Simulation summary

crystal; space group; system; theory; remark; result; observed
Sr2Au3ZnSb4; P-4m2; -; r2SCAN+rVV10; -; volume 25.4 Å³ per atom; -
trigonal ordered LiZnIn0.5Ga0.5P2; P3m1; -; r2SCAN; -; lattice thermal conductivity in its best direction at 300 K by the Boltzmann equation in r2SCAN 3.97 W/(m K); -
La2SnO; P4/nmm; -; r2SCAN+rVV10; -; "shear modulus 32.4 GPa; Young's modulus 84.4 GPa; Poisson ratio 0.30; density 6.51 g/cm³; hydrostatic bulk modulus 70.4 GPa; universal anisotropy index 1.7"; -
CuInSn2SiN4; Pm; -; r2SCAN+rVV10; -; net moment 0.00 μB per atom; -
CaY2O4; Fd-3m; -; r2SCAN; -; "highest phonon frequency 588 cm-1; highest longitudinal phonon frequency at gamma 588 cm-1; mean phonon frequency 308 cm-1; Debye temperature of the mean phonon frequency 591 K; widest phonon gap 57 cm-1; zero point energy 57.3 meV/atom"; -
orthorhombic CrMo2Ru6Si3; Immm; -; PBEsol; without LO-TO splitting; top optical phonon 354 cm⁻¹; -
tetragonal BeSnP2; I-42d; Sn_{Be}; DD-RSH-CAM; further charges may be stable; "transition level above valence band (+2/+1) 1.56 eV; transition level below conduction band (+2/+1) 0.14 eV; transition level above valence band (+1/0) 1.66 eV; transition level below conduction band (+1/0) 0.04 eV"; -
SnWO5; Amm2; on the lattice of IrWO5; PBEsol; -; lowest optical phonon at the zone centre (negative if imaginary) -137.8 cm⁻¹; -
orthorhombic Sr2SnS3F2; Pnma; 600 K; r2SCAN; -; "lattice thermal conductivity within one 100 nm grain (a) 1.2 W/(m K); lattice thermal conductivity within one 100 nm grain (b) 0.81 W/(m K); lattice thermal conductivity within one 100 nm grain (c) 0.91 W/(m K)"; -
cubic KCdF3; Pm-3m; -; SevenNet-0 (machine-learned potential); -; volume 17.9 Å³ per atom; KCdF3 (Pnma): volume = 16.13 Å³/atom (diffraction)
CoSO4; Pmn21; -; r2SCAN+U; -; "quadrupole coupling size (S) 4.50 MHz; highest NQR line (S) 2.25 MHz"; -
tetragonal Cu2MnGe; P4/mmm; -; r2SCAN; -; states at the Fermi level 0.28 per eV per atom; -
Ca(001)–LaScO3(001) (orthorhombic perovskite structure) interface; -; -; r2SCAN+rVV10; -; spacing 1.67 Å; -
trigonal ZnCd2STe2; P3m1; -; PBEsol; -; lowest optical phonon at the zone centre (negative if imaginary) 21.51 cm⁻¹; -
Pb2CdOsO6; P21/c; -; r2SCAN; -; "plasma frequency 1.43 eV; rms Fermi velocity 2.41 ×10⁵ m/s; resistivity times mean free path 60.7 ×10⁻¹⁶ Ω m²; lowest plasma frequency 1.40 eV; highest plasma frequency 1.45 eV; resistivity times mean free path along best axis 58.3 ×10⁻¹⁶ Ω m²"; -
tetragonal Mn7GeN2; P4/mmm; -; r2SCAN; -; "shear modulus 65 GPa; Young's modulus 163 GPa"; -
RbCdIrH6; F-43m; -; HSE06; -; lowest optical phonon at the zone centre (negative if imaginary) -49.76 cm⁻¹; -
amorphous SiO1.22N0.52 gate dielectric on 4H-SiC; -; -; r2SCAN with hybrid band edges; "a learned potential made the glass; this method failed a lab check: barrier for electrons"; electron barrier 2.46 eV; -
tetragonal NaO; P42/mnm; -; BLYP; -; volume 16.3 Å³ per atom; NaO (P-62m): volume = 12.48 Å³/atom (diffraction)
CsLuCdTe3; Cmcm; -; HSE06; -; "electronic permittivity 5.68; lowest optical vibration at Γ 27 cm⁻¹; highest vibration at Γ, with the longitudinal shift 175 cm⁻¹"; -
tetragonal LaZnAl3; I-4m2; -; r2SCAN; -; "wavelength (dip in reflectance) 720 nm; reflectance (dip in reflectance) 58 %"; -
amorphous 87.2SiO2-6.4Na2O-6.4CaO (mol%); -; -; r2SCAN+rVV10; a learned potential made the glass; "harmonic heat capacity (100 K) 0.289 J/(g K); harmonic heat capacity (150 K) 0.440 J/(g K); harmonic heat capacity (200 K) 0.565 J/(g K); harmonic heat capacity (250 K) 0.668 J/(g K); harmonic heat capacity (300 K) 0.754 J/(g K); harmonic heat capacity (400 K) 0.884 J/(g K)"; -
MAX-phase Ti2GaC(11-20) surface; -; 7.6 Å slab; HSE06; -; density of states within about 0.2 eV of the Fermi level 0.490 states/eV per atom; -
hexagonal LiVMo2S6; P63/mcm; -; r2SCAN; -; volume 17.7 Å³ per atom; -
orthorhombic Sc4Bi3Te; Cmmm; -; r2SCAN+rVV10; -; bulk modulus 67 GPa; -
monoclinic Ca(SCN)2; C2/c; H_{i}; r2SCAN with HSE06 band edges; -; "zero phonon line (electron capture at charge 0) 2.15 eV; relaxation energy (electron capture at charge 0) 0.75 eV; mean phonon energy (electron capture at charge 0) 89 meV; lower bound on the Huang Rhys factor (electron capture at charge 0) 8.4; classical barrier to nonradiative capture (electron capture at charge 0) 0.66 eV; emission peak if radiative (electron capture at charge 0) 1.40 eV"; -
Ca4In3Ge; P4/mmm; -; r2SCAN; -; "wavelength (dip in reflectance) 460 nm; reflectance (dip in reflectance) 49 %"; -
tetragonal VNb2W3; P4/mmm; -; PBEsol; -; bulk modulus 252 GPa; -
tetragonal Sr2CaRh4Sn3; P-4m2; -; r2SCAN; -; "quadrupole coupling size (Ca) 3.31 MHz; highest NQR line (Ca) 0.710 MHz"; -
monoclinic TlUVO6; C2; -; r2SCAN; -; "electrons per atom (filled shells, Tl 6s) 1.9; band centre from the valence band top (filled shells, Tl 6s) -2.20 eV; electrons per atom (filled shells, Tl 6p) 0.4; band centre from the valence band top (filled shells, Tl 6p) -2.81 eV; electrons per atom (filled shells, U 6d) 1.7; band centre from the valence band top (filled shells, U 6d) -3.35 eV"; -
2H-WS2; P63/mmc; interstitial Co; r2SCAN+rVV10 with HSE06 band edges; -; "zero phonon line (hole capture at charge -1) 0.89 eV; relaxation energy (hole capture at charge -1) 0.10 eV; mean phonon energy (hole capture at charge -1) 37 meV; lower bound on the Huang Rhys factor (hole capture at charge -1) 2.6; classical barrier to nonradiative capture (hole capture at charge -1) 1.61 eV; emission peak if radiative (hole capture at charge -1) 0.79 eV"; -
tetragonal ScMn2Al; I4/mmm; -; r2SCAN; -; net moment 0.00 μB per atom; -